Simulation summary

crystal & space group & case & functional & remark & result & measured \\
\hline
Nb2OsB2 & P4/mnc & - & r²SCAN & - & shear modulus 168 GPa; Young's modulus 425 GPa; Poisson ratio 0.26; density 11.1 g/cm³; hydrostatic bulk modulus 300 GPa; universal anisotropy index 0.24 & - \\
LaCuTeS & P2$_1$/c, #14 & elements: metals & r2SCAN+rVV10 & another defect is cheaper & energy of the cheapest swap of two unlike atoms 4.45 eV & - \\
BaSn$_2$F$_{11}$ & Cmmm, #65 & - & r²SCAN & - & volume 19 Å³/atom & - \\
Sc3ZrMn8 & P1 & - & r²SCAN & - & plasma frequency 1.88 eV; rms Fermi velocity 1.68 ×10⁵ m/s; resistivity times mean free path 25.3 ×10⁻¹⁶ Ω m²; lowest plasma frequency 1.47 eV; highest plasma frequency 2.24 eV; resistivity times mean free path along best axis 18.8 ×10⁻¹⁶ Ω m² & - \\
Fe$_3$Co$_3$Si$_2$ & R3m, #160 & - & r²SCAN & - & net moment 1.4 μB/atom & Fe1.5Co1.5Si (alloy, Fm-3m): saturation moment per atom = 1.405 μB (1.8 K, SQUID magnetometry) \\
Co$_6$GeSi & P4/mmm, #123 & - & r²SCAN & - & unscreened plasma energy of free electrons 5.99 eV; least unscreened plasma energy over polarisations 5.84 eV; lowest plasmon 18.80 eV; sunlight absorbed by an opaque piece 41 %; daylight through a 10 nm film 18 %; width of hyperbolic range 0.00 eV & - \\
Ca$_2$(CN$_2$)F$_2$ & P-3m1, #164 & electron carriers & HSE06 with spin–orbit coupling & - & Seebeck coefficient at 300 K (doping 1e+18 per cm³) -448 μV/K; Seebeck coefficient at 300 K (doping 1e+19 per cm³) -254 μV/K; Seebeck coefficient at 300 K (doping 1e+20 per cm³) -96 μV/K; Seebeck coefficient at 300 K (doping 1e+21 per cm³) -19 μV/K & - \\
NbAl & Fd-3m, #227 & constrained to the WAl lattice & r²SCAN & - & lowest optical phonon at the zone centre (negative if imaginary) 233.9 cm⁻¹ & - \\
BeCN$_2$(100) & I-4m2, #119 & - & r2SCAN+rVV10 & - & surface semilocal electron affinity 2.24 eV; surface semilocal ionisation energy 6.31 eV & - \\
MnPtCu$_2$ & I4/mmm, #139 & - & HSE06 & - & volume 14 Å³/atom & - \\
YAM (Y$_4$Al$_2$O$_9$) & - & Mg$_\text{Y}$ center, Wyckoff site 4e at 0.41, 0.63, 0.06, growth conditions giving the lowest defect formation energy & r2SCAN with HSE06 band edges & further charges may be stable & formation energy with Fermi level in mid gap 0.67 eV & - \\
LaSc$_4$S$_6$ & Cmcm, #63 & - & r²SCAN & - & daylight through a 10 nm film 83 %; width of hyperbolic range 0.36 eV; mean interband ε2 from 800 to 2500 nm 11 & - \\